DFT results

r²SCAN+rVV10 gives Na3Sc3USe8 in R-3m, rhombohedral an energy above hull of 22 meV/atom, a cohesive energy of 4.67 eV/atom, a density of 4.83 g/cm³ and a formation energy with spin-orbit coupling of -1.760 eV/atom.

optB88-vdW predicts that zircon-type lutetium phosphate in I4_1/amd, tetragonal has an elastic constant C33 of 374 GPa, an elastic constant C44 of 81.8 GPa and an elastic constant C66 of 22.4 GPa. Experiment gives LuPO4 (I41/amd) a C33 of 382 GPa (Brillouin scattering), a C44 of 84.6 GPa (Brillouin scattering) and a C66 of 21.7 GPa (Brillouin scattering).